Computed values

## CaPt$_3$P in P4/nmm
PBEsol results
volume per atom: 17.3 Å³ per atom

## Mn$_3$HgTe$_4$ in P1, -1.5% uniaxial strain parallel to [010]
HSE12s results
volume per atom: 33.5 Å³ per atom

## (H$_3$O)$_2$TeCl$_6$ in R-3
r2SCAN results
volume per atom: 18.0 Å³ per atom

## SnSi$_3$ in P-3m1
PBEsol results
volume per atom: 23.3 Å³ per atom

## Ca$_3$SnS$_4$ in P4/mmm
r2SCAN results
volume per atom: 23.6 Å³ per atom

## LiMgVO$_4$ in Cmcm
r2SCAN+rVV10 results
volume per atom: 10.6 Å³ per atom
experiment: volume 10.80 Å³/atom (293 K, diffraction)

## PtSnO$_4$ in Cmmm
r2SCAN results
volume per atom: 11.5 Å³ per atom

## Cs$_2$TiF$_2$Cl$_4$ in C2/m
PET-MAD-S 1.6 (machine-learned potential) results
volume per atom: 28.7 Å³ per atom

## MnZr(AsO$_4$)$_2$ in I-4m2
r2SCAN+U results
volume per atom: 11.8 Å³ per atom

## In$_3$GaS$_4$ in Cm, -2% isotropic strain within the (100) plane
PET-OMat-S+D3(BJ) (machine-learned potential) results
volume per atom: 24.4 Å³ per atom

## CsSc$_3$(SeO$_3$)$_2$F$_6$ in P-3m1
r2SCAN results
volume per atom: 16.6 Å³ per atom

## Y$_3$MgPt$_4$Sb$_4$ in P-43m
PBEsol results
volume per atom: 22.7 Å³ per atom